β-FeB (Pnma): calculated and measured properties

### Poisson's ratio
| source | value | notes |
|---|---|---|
| revTPSS | 0.285 | calculated |
| revPBE+D3 | 0.286 | calculated |
| DFT-PBE | 0.29 | calculated |
| PBE0 | 0.184 | calculated |
| vdW-DF-cx | 0.3 | calculated |
| vdW-DF3-opt2 | 0.299 | calculated |
| DFT-r2SCAN | 0.217 | calculated |
| optB86b-vdW | 0.297 | calculated |
| AM05 | 0.304 | calculated |
| DFT (LDA) | 0.321 | calculated |
| BEEF-vdW | 0.244 | calculated |
| r2SCAN0 | 0.179 | calculated |
| DFT-PBEsol | 0.3 | calculated |
| DFT-HSE06 | 0.182 | calculated |
| expt. | 0.15 | - |

### Heat capacity at 300 K
| source | value | notes |
|---|---|---|
| r2SCAN, quasi-harmonic to first order, at constant pressure, with the electrons' part, if any | 36.8 J/(K mol FeB) | calculated |
| expt. | 50.21 J/(mol K) | heat capacity, 298.15 K |

### Volume
| source | value | notes |
|---|---|---|
| HSEsol | 8.51 Å³/atom | calculated |
| vdW-DF3-opt2 | 7.84 Å³/atom | calculated |
| DFT-HSE06 | 8.85 Å³/atom | calculated |
| BEEF-vdW | 8.09 Å³/atom | calculated |
| CHGNet 0.3.0 (machine-learned potential) | 7.994 Å³/atom | calculated |
| rVV10 | 8.02 Å³/atom | calculated |
| DFT-r2SCAN | 8.13 Å³/atom | calculated |
| revTPSS | 7.72 Å³/atom | calculated |
| r2SCANh | 8.37 Å³/atom | calculated |
| PBE0 | 8.83 Å³/atom | calculated |
| MACE-MPA-0 (machine-learned potential) | 7.807 Å³/atom | calculated |
| DFT (LDA) | 7.51 Å³/atom | calculated |
| DFT-PBEsol | 7.808 Å³/atom | calculated |
| DFT-PBE | 7.96 Å³/atom | calculated |
| expt. | 8.23 Å³/atom | 300 K, diffraction |

### Bulk modulus
| source | value | notes |
|---|---|---|
| RPBE | 265 GPa | calculated |
| AM05 | 321 GPa | calculated |
| r2SCAN0 | 174 GPa | calculated |
| vdW-DF2 | 247 GPa | calculated |
| DFT-PBE | 289 GPa | calculated |
| B3LYP | 142 GPa | calculated |
| MS2 | 260 GPa | calculated |
| PBE0 | 171 GPa | calculated |
| DFT-HSE06 | 166 GPa | calculated |
| PBE+D3 | 308 GPa | calculated |
| optB88-vdW | 285 GPa | calculated |
| DFT (LDA) | 342 GPa | calculated |
| DFT-PBEsol | 317.3 GPa | calculated |
| DFT-r2SCAN | 237 GPa | calculated |
| expt. | 248 GPa | powder, X-ray diffraction in a diamond anvil cell to 24 GPa |

### Thermal expansion at 300 K
| source | value | notes |
|---|---|---|
| DFT-r2SCAN | 7.6 10⁻⁶/K | calculated |
| r2SCAN, quasi-harmonic to first order | 7.4 10⁻⁶/K | calculated |
| expt. | 9.5 10⁻⁶/K | approximate, up to about 100 C |

### Net moment
| source | value | notes |
|---|---|---|
| PBE0 | 1.44 μB/atom | calculated |
| vdW-DF3-opt2 | 0.57 μB/atom | calculated |
| rVV10 | 0.575 μB/atom | calculated |
| DFT-PBE | 0.583 μB/atom | calculated |
| revPBE | 0.6 μB/atom | calculated |
| AM05 | 0.545 μB/atom | calculated |
| optB88-vdW | 0.571 μB/atom | calculated |
| DFT-HSE06 | 1.445 μB/atom | calculated |
| RPBE | 0.597 μB/atom | calculated |
| vdW-DF2 | 0.605 μB/atom | calculated |
| DFT-PBEsol | 0.563 μB/atom | calculated |
| DFT (LDA) | 0.551 μB/atom | calculated |
| vdW-DF-cx | 0.565 μB/atom | calculated |
| DFT-r2SCAN | 0.92 μB/atom | calculated |
| expt. | 0.56 μB | saturation moment per atom, FeB type, bulk magnetic measurements |
| expt. | 0.549 μB | saturation moment per atom, powder, magnetometry |
| expt. | 0.55 μB | saturation moment per atom, beta-FeB type, 4 K, magnetometry |